First-principles data

When Ce5ThS6 (space group C2/m) is calculated with HSE06, the calculated band gap is 0.0 eV.

We ran r2SCAN+rVV10 on monoclinic Ba₂LaInTe₄ (space group No. 10) and found that its calculated band gap is 0.2 eV.

We ran HSE06, as a correction to r2SCAN+rVV10 on the (1 0 0) cubic BaPo surface (space group No. 225) (atoms: as cut) and found that its surface ionisation energy by HSE06 is 4.33 eV and its surface electron affinity by HSE06 is 2.37 eV.

When monoclinic SrCd(SeO₃)₂ (space group No. 14) is calculated with r2SCAN, the electron mass (at 18° from [10−1]) is 1.9 m_e, the electron mass (at 28° from [101]) is 3.2 m_e and the electron mass (along b) is 3.3 m_e.

When the Pt 4f7/2 core level of beta-PtO2 (space group Pnnm) is calculated with HSE06, the binding energy from the valence band top is 72.05 eV.

When a V(Ag) center in monoclinic AgCdInS₃ (space group No. 8) (in the growth that favours it most) is calculated with r2SCAN+rVV10 with HSE06 band edges (remark: further charges may be stable), the formation energy with Fermi level in mid gap is 0.76 eV.

When cubic Hg₃PtSn₈ (space group No. 221) (on the lattice of Zn3PtSn8) is calculated with SevenNet-l3i5 (machine-learned potential), the lowest optical phonon at the zone centre (negative if imaginary) is 19.97 cm⁻¹.

We ran HISS on rhombohedral SbP (space group No. 160) and found that its calculated band gap is 0.0 eV.

When trigonal Rb₃Mg₂PuCl₉ (space group No. 164) is calculated with r2SCAN+U, the other spins edge below the valence band top is 4.73 eV and the other spins edge above the conduction band bottom is 0.17 eV.

We ran r2SCAN on tetragonal Na₅Tm₄Si₄O₁₆F (space group No. 82) and found that its hole mass (in the ab plane) is 20 m_e and its hole mass (along c) is 4.2 m_e.

When a V(Hg) center in rhombohedral HgCdO₂ (space group No. 166) (in equilibrium with the phases into which the crystal would decompose) is calculated with r2SCAN with HSE06 band edges (remark: further charges may be stable), the formation energy with Fermi level at valence band top (charge +2) is 0.50 eV, the formation energy with Fermi level at valence band top (charge +1) is 0.97 eV, the formation energy with Fermi level at valence band top (charge 0) is 2.78 eV, the formation energy with Fermi level at valence band top (charge -1) is 4.55 eV and the formation energy with Fermi level at valence band top (charge -2) is 6.24 eV.

When hexagonal MgCoMn₃O₈ (space group No. 186) is calculated with HSE06 (remark: not the ground state), the volume is 10 Å³ per atom.

We ran PBEsol on rhombohedral RbAmO₂F₂ (space group No. 166) (+2.25% biaxial strain in the (11-20) plane) and found that its magnetic moment is 0.7 μB per atom.

When triclinic YbSbO₄ (space group No. 2) is calculated with r2SCAN, the magnetic moment is 0.2 μB per atom.

When rhombohedral Co₁₀Ge₃O₁₆ (space group No. 166) is calculated with r2SCAN+U, the vibrational free energy (50 K) is 65 meV/atom, the vibrational free energy (100 K) is 64 meV/atom, the vibrational free energy (200 K) is 56 meV/atom, the vibrational free energy (298 K) is 41 meV/atom, the vibrational free energy (600 K) is -42 meV/atom and the vibrational free energy (1000 K) is -208 meV/atom.

We ran r2SCAN+rVV10 on trigonal BiPoBr (space group No. 156) and found that its shear modulus is 13.5 GPa, its Young's modulus is 34.4 GPa, its Poisson ratio is 0.27, its density is 7.72 g/cm³, its hydrostatic bulk modulus is 24.3 GPa and its universal anisotropy index is 1.4.

We ran PBEsol+DMFT at 600 K on YGeRuO6 (space group P-31c) (double counting: following, bands: pbesol, kelvin: 600) and found that its magnetic ions' share of the states at the poorer edge of the gap by DMFT, taken as 0 if there is no gap or a wide band sets it is 51 %.

We ran r2SCAN on Mg2Pd6H (space group Fm-3m) and found that its states at the Fermi level per eV per atom of its element (Pd 4d) is 0.81 and its states at the Fermi level per eV per atom of its element (H 1s) is 0.065.

When a C(Si)⁰ center (site 2 of 2) in tetragonal NbSi₄C₅ (space group No. 119) (50-atom cell) is calculated with GFN1-xTB (tight binding), the density of states within about 0.4 eV of the Fermi level is 0.342 states/eV per atom.

We ran r2SCAN+D3(BJ) on a V(N)⁰ center in hexagonal Ca₂NI (space group No. 194) (32-atom cell, from the pure elements) and found that its formation energy is 4.2 eV.

We ran r2SCAN on Zr13S24 (space group P-1) and found that its elastic constant (C24) is 19.9 GPa, its elastic constant (C25) is -2.8 GPa, its elastic constant (C26) is -19.7 GPa, its elastic constant (C34) is 16.8 GPa, its elastic constant (C35) is 23.9 GPa and its elastic constant (C36) is 2.3 GPa.

We ran MACE-MPA-0 (machine-learned potential) on y-Y₂Si₂O₇ (+0.5% biaxial strain in the (010) plane) and found that its volume is 13 Å³ per atom. Measurements on unstrained Y2Si2O7 (P21/m) find a volume of 12.79 Å³/atom (diffraction).

We ran r2SCAN on Sc2Zn (space group Cmcm) and found that its electrons outside the atoms per formula unit is 0.41.

When FeAlSi (space group Fddd) is calculated with r2SCAN, the formation energy is -0.1 eV per atom.